Simulation summary

| Formula | Space group | Case | measured | Functional | Remark | Result |
|---|---|---|---|---|---|---|
| Rh2MgCa2 | P4/mbm | - | - | r²SCAN | - | volume 21.2 Å³ per atom |
| Li4Rb2KCsTe4 | I4mm | - | - | GGA-PBEsol | - | mean electronic relative permittivity 4.671; long-wavelength refractive index (mean over directions) 2.161; birefringence (extraordinary less ordinary index) -0.088 |
| spinel Al2HgS4 | - | - | Al2HgS4 (I-4): volume 22.07 Å³/atom (diffraction) | HSE | - | volume 19.5 Å³ per atom |
| face-centered cubic thulium | - | - | Tm (P63/mmc): volume 30.27 Å³/atom (diffraction) | r²SCAN | - | volume 30.1 Å³ per atom |
| In4Ni2La5 | Pbam | - | - | r²SCAN | - | mean Bader charge (La) 1.20 e; mean Bader charge (Ni) -1.12 e; mean Bader charge (In) -0.94 e |
| LaV2O9I | Pbcm | native La interstitial (La_{i}), in equilibrium with the competing phases the host would decompose into | - | r2SCAN with HSE06 band edges | further charges may be stable | formation energy with Fermi level at valence band top (charge +3) -1.42 eV; formation energy with Fermi level at valence band top (charge +2) 1.03 eV |
| Pt5Ca | P6/mmm | - | - | r²SCAN | - | highest phonon frequency 247 cm-1; mean phonon frequency 122 cm-1; Debye temperature of the mean phonon frequency 234 K; widest phonon gap 0 cm-1; zero point energy 22.7 meV/atom; isochoric specific heat at 298 K 0.142 J/(g K) |
| Ga6InY12 | Im-3 | - | - | r²SCAN | - | electrons outside the atoms per formula unit 1.10 |
| Ag10Si3S11 | P-1 | antisite S on the Si sublattice (S_{Si}), on the 2i (0.3, 0.51, 0.3) site | - | r2SCAN with HSE06 band edges | further charges may be stable | zero phonon line (electron capture at charge 0) 1.07 eV; relaxation energy (electron capture at charge 0) 0.41 eV; mean phonon energy (electron capture at charge 0) 25 meV; classical barrier to nonradiative capture (electron capture at charge 0) 0.26 eV; emission peak if radiative (electron capture at charge 0) 0.65 eV; emission width at 300 K (electron capture at charge 0) 0.36 eV |
| Re2Al | I4/mmm | - | - | r²SCAN | - | volume 14.2 Å³ per atom |
| CsSn2VF8 | P-1 | - | - | r2SCAN+U | - | hole mass (at 14° from [110]) 6.8 m_e; hole mass (at 19° from [1−10]) 17 m_e |
| HfTaVO6 | P42nm | at 300 K | - | r2SCAN+U | - | lattice thermal conductivity within one 100 nm grain (a) 6.1 W/(m K); lattice thermal conductivity within one 100 nm grain (b) 6.1 W/(m K); lattice thermal conductivity within one 100 nm grain (c) 4.6 W/(m K) |
| NiSr2Ge3 | Pmm2 | - | - | r²SCAN | - | elastic constant (C11) 113 GPa; elastic constant (C12) 23.9 GPa; elastic constant (C13) 59.3 GPa; elastic constant (C22) 98.4 GPa; elastic constant (C23) 16.1 GPa; elastic constant (C33) 138 GPa |
| RuNi2S4 | Imma | - | - | r²SCAN | - | plasma frequency 2.48 eV; rms Fermi velocity 2.64 ×10⁵ m/s; resistivity times mean free path 22.7 ×10⁻¹⁶ Ω m²; lowest plasma frequency 2.22 eV; highest plasma frequency 2.68 eV; resistivity times mean free path along best axis 18.1 ×10⁻¹⁶ Ω m² |
| UPa3Cs3S8 | R-3m | - | - | HSE | - | calculated band gap 0.00 eV |
| CuCaTeF | P4/nmm | (001)-plane biaxial strain: -0.75% | - | PBEsol+SOC | - | calculated smallest direct gap 1.622 eV |
| potassium thioantimonate | Cmc21 | - | - | HSE06+D3 | - | calculated least direct gap 3.51 eV |
| PdCaCl4 | I4/mcm | at the lattice parameters of CaCuCl4 | - | PBEsol+DMFT | - | largest lasting moment of a d shell in the paramagnet 0.042 μB; largest instantaneous moment of a d shell 0.805 μB |
| NiAlGe | F-43m | at 12 GPa | - | GGA-PBEsol | - | lowest optical phonon at the zone centre (negative if imaginary) 248.5 cm⁻¹ |
| PZT 50/50 | R3m | Mo-on-Ti substitution (Mo_{Ti}) | - | DD-RSH-CAM | - | transition level above valence band (-1/-2) 2.79 eV; transition level below conduction band (-1/-2) 1.57 eV |
| ErLaS3 | Pnma | - | - | r2SCAN shifted to the HSE06 gap | 4f levels left out | calculated onset above band gap 0.89 eV; onset of direct absorption at 10 per μm 3.52 eV; direct absorption at 589 nm 0.21 per μm; efficiency of an ideal solar cell 0.5 μm thick by direct absorption 10.1 % |
| BiAlS3 | P21/m | - | - | mTASK | - | mean electron mass 0.39 electron masses |
| Mn2Yb5O12 | C2/m | - | - | r2SCAN+U | - | nearest neighbours (Mn–O) 1.87 Å; nearest neighbours (Yb–O) 2.22 Å |
| Cu2MgSnTe4 | I-42m | - | - | r2SCAN+rVV10 | - | calculated least direct gap slope with log volume -2.18 eV; hydrostatic bulk modulus 49.9 GPa |